First-principles data

Calculations on W3Te4 (P63/m) (-3% uniaxial strain along [1-100]) with PET-OMat-S (machine-learned potential) (remark: without LO-TO splitting) yield a highest zone-center phonon of 201 cm⁻¹.
Calculations on Ca2CN2BrI (Cm) with r2SCAN (remark: without LO-TO splitting) yield a highest zone-center phonon of 2053 cm⁻¹.
With PBEsol, we obtain for Rh2CoSi (I4/mmm) (remark: without LO-TO splitting) a highest zone-center phonon of 297 cm⁻¹.
Calculations on niobium monoarsenide (NbAs) (I4_1md) with PET-MAD-S 1.6 (machine-learned potential) (remark: without LO-TO splitting) yield a highest zone-center phonon of 270 cm⁻¹. As measured, NbAs (I41md) has a highest zone-centre phonon of 268.2 cm⁻¹ (non-centrosymmetric body-centred tetragonal (NbAs type), single crystal, 300 K, polarized micro-Raman).
With r²SCAN+rVV10, we obtain for ordered SbTe0.5S2.5 (Cmcm) (remark: has imaginary modes; without LO-TO splitting) a highest zone-center phonon of 367 cm⁻¹.
Calculations on Rb2GeBr2I2 (I4/mmm) with PBEsol (remark: without LO-TO splitting) yield a highest zone-center phonon of 102 cm⁻¹.
With r2SCAN, we obtain for RbLi2BiBr3Cl3 (P1) (-0.5% (100) biaxial strain) (remark: without LO-TO splitting) a highest zone-center phonon of 280 cm⁻¹.
Calculations on Mg3MnNi2 (Fd-3m) with r2SCAN (remark: without LO-TO splitting) yield a highest zone-center phonon of 304 cm⁻¹.